Calculated properties

GaSc6S4 (space group No. 63) by DFT-r2SCAN → average volume per atom 19 Å^3/atom
Ag2Au3Zn3 (space group Immm) by DFT-r2SCAN → calculated band gap 0.0 eV
aragonite (calcium carbonate), Y replacing Ca (Y_Ca) by DD-RSH-CAM → transition level (+/-) above Ev 6.29 eV, transition level (+/-) below Ec 2.77 eV
ordered Sn0.3125Ge0.3125Si0.375 (space group No. 1), neutral Ge-site vacancy (V_Ge) (site 2 of 5), 32-atom cell, from the pure elements by SevenNet-l3i5+D3(BJ) (machine-learned potential) → formation enthalpy 0.6 eV
Cd2HgSe3 (space group No. 9), Se on the Cd site (Se_Cd), site 4a at 0.5 0.08 0.5 by DFT-HSE06 (remark: further charges may be stable) → double donor level (2+/+) above Ev 0.21 eV, double donor level (2+/+) below Ec 0.73 eV, donor level (+/0) above Ev 0.44 eV, donor level (+/0) below Ec 0.49 eV
RhMn2Ti3 (space group No. 164) by DFT-r2SCAN → maximum local moment m_max 0.99 Bohr magnetons, magnetisation μ0M 0.08 T, abs(P(EF)) 52 %, energy of the lowest non-ferromagnetic order relative to the ferromagnetic state 27 meV per magnetic atom
lithium hexafluoromolybdate(IV) (space group No. 149), -1.5% biaxial strain in the (0001) plane by DFT-r2SCAN → average volume per atom 11 Å^3/atom [experimental value: unstrained Li2MoF6 (P42/mnm): volume 11.21 Å³/atom (diffraction)]
AuEr (space group No. 63) by DFT-r2SCAN → elastic constant C44 33.2 GPa, elastic constant C55 51.3 GPa, elastic constant C66 1.1 GPa
Sc2Ru5B2As (space group P4/mbm) by DFT-r2SCAN → interband imaginary permittivity ε″ at 0.5 eV 75, interband imaginary permittivity ε″ at 0.75 eV 33, interband imaginary permittivity ε″ at 1 eV 24, interband imaginary permittivity ε″ at 1.25 eV 17, interband imaginary permittivity ε″ at 1.5 eV 13, interband imaginary permittivity ε″ at 2 eV 19
K2Sn2O3 (space group I213), holes by r²SCAN with spin–orbit coupling → (PF/τ)_max (300 K) 2.0 ×10¹⁰ W/(m K² s), (PF/τ)_max (600 K) 5.5 ×10¹⁰ W/(m K² s), (PF/τ)_max (900 K) 9.9 ×10¹⁰ W/(m K² s)
Sn2FeLa (space group No. 2) by DFT-r2SCAN → average volume of lanthanum atoms by Bader partitioning 24.7 Å^3, average volume of iron atoms by Bader partitioning 16.6 Å^3, average volume of tin atoms by Bader partitioning 29.4 Å^3
TiCu2AgSe4 (space group No. 121) by SevenNet-l3i5 (machine-learned potential) → average volume per atom 24 Å^3/atom
MgLaIrGe2 (space group I-4m2) by r²SCAN-L → enthalpy of formation -0.7 eV atom⁻¹
ordered Ga0.25Al0.75N (space group No. 215), Mg replacing Al (Mg_Al) by r²SCAN with HSE06 band edges (remark: further charges may be stable) → full width at half maximum of the emission band at 300 K for electron capture at charge 0 0.51 eV
VTaCa2O6 (space group No. 14) by r²SCAN+U → Curie-Weiss temperature θCW -14 K
Na3Tl2InO6 (space group C2/m) by DFT (LDA) (remark: doubtful: it includes the strain energy of another functional's geometry) → enthalpy of formation -1.6 eV atom⁻¹
RbZnAs (space group P63/mmc) by PET-MAD-S 1.6+D3(BJ) (machine-learned potential) → enthalpy of formation -0.6 eV atom⁻¹
orthorhombic-II hafnium dioxide by DFT-r2SCAN → rigidity modulus 104 GPa, Young's modulus E 275 GPa, Poisson's coefficient ν 0.32, calculated density 11.8 g/cm3, B 248 GPa, universal elastic anisotropy index 0.56 [experimental value: bulk modulus 340 GPa (PbCl2 type); HfO2 (P21/c): shear modulus 109.2 GPa (powder, sonic resonance at room temperature), Young's modulus 283.6 GPa (powder, sonic resonance at room temperature); HfO2 (phase not stated): Poisson's ratio 0.25 (bulk value), density 10 g/cm³]
AlBAs2 (space group No. 115), +0.75% biaxial strain in the (001) plane by DFT-HSE06 → lowest optical phonon frequency at Γ (imaginary shown as negative) 83.37 cm⁻¹
NpIn2LiBr6 (space group No. 14) by r²SCAN+U → per-atom electron population of the occupied In(5s) states 2.0, indium 5s band centre (filled states only, valence band top at zero) -2.42 eV, per-atom electron population of the occupied In(5p) states 0.8, per-atom electron population of the occupied Np(6d) states 1.7, per-atom electron population of the occupied Np(5f) states 4.2, neptunium 5f band centre (filled states only, valence band top at zero) -0.36 eV
Al2Fe21B6 (space group No. 225) by DFT-r2SCAN → avg. Bader charge (Fe) 0.11 e, avg. Bader charge (Al) 1.48 e, avg. Bader charge (B) -0.89 e
C4H12N6O4S2 (space group No. 15) by DFT-HSE06 → calculated Eg^dir 3.17 eV, calculated band-gap energy (incl. SOC) 3.01 eV
AlSr3As3 (space group No. 64) by r²SCAN with spin–orbit coupling (remark: The undoped crystal's own electrons and holes change the coefficient by 10 μV/K or more up to 10¹⁸ per cm³ at 900 K, and the second set's often at heavier doping and lower temperature too. Those values hang on the gap, and on giving electrons and holes the same relaxation time. r2SCAN usually makes a gap too narrow. HSE06 gives these bands a gap of 1.52 eV) → intrinsic S at 600 K -447 μV/K, intrinsic S at 900 K -404 μV/K
Re6Cs4Se13 (space group No. 15) by r²SCAN+rVV10 → distance to the convex hull 0.0 meV atom⁻¹, cohesive energy per atom 4.54 eV atom⁻¹, calculated density 6.94 g/cm3, formation energy with SOC -0.770 eV atom⁻¹
CaB2O(OH)6·2H2O (space group No. 2), p-type conduction by HSE06 with spin–orbit coupling (remark: The holes are so heavy that they may hop rather than move in bands, which the calculation assumes) → (PF/τ)_max (300 K) 3.3 ×10¹⁰ W/(m K² s), (PF/τ)_max (600 K) 3.7 ×10¹⁰ W/(m K² s), (PF/τ)_max (900 K) 4.4 ×10¹⁰ W/(m K² s)
Fe4N(111) on top of TaB2(0001) by r²SCAN+rVV10 → ideal work of separation (W_sep) 5.37 J/m^2, minimum interfacial distance 2.14 Å, work function of the film minus that of the substrate 0.783 eV
WO9S2 (space group No. 14) by r²SCAN+rVV10 → elastic constant C44 21.8 GPa, elastic constant C55 15.8 GPa, elastic constant C66 14.4 GPa, elastic constant C15 0.8 GPa, elastic constant C25 2.6 GPa, elastic constant C35 -8.2 GPa
CrMnIr2 (space group P4/mmm) by DFT-PBEsol → ωp for majority-spin electrons 3.7 eV, majority-spin electronic density of states N_↑(EF) 0.24 per eV per atom, EPC constant λ (majority spin) 0.29, transport e-ph coupling strength of majority-spin electrons 0.30, minority-spin plasma energy 4.2 eV, minority-spin density of states at the Fermi level 0.44 per eV per atom
UFr2I6 (space group No. 225) by r²SCAN+U → distance to the convex hull 0.0 meV atom⁻¹, calculated density 5.37 g/cm3
C12H10N2O4SZn(001) surface (space group No. 15), outermost layer O, subsurface O and ZnS, from the bulk band edges by r²SCAN+rVV10 → surface electron affinity χ 5.1 eV
Y6AgGe2S14 (space group P1) by DFT-r2SCAN → avg. Bader charge (Ag) 0.48 e, avg. Bader charge (Y) 2.05 e, avg. Bader charge (Ge) 1.44 e, avg. Bader charge (S) -1.12 e
Ru(10-10)/Si(100) interface by r²SCAN+rVV10 with HSE06 band edges (remark: this method failed a lab check: a barrier's change between two metals on one substrate) → n-type Schottky barrier 0.54 eV, p-type Schottky barrier 0.57 eV [experimental value: Ru on Si: Schottky barrier for electrons 0.76 eV (300 K, n-type; average where reported values spread)]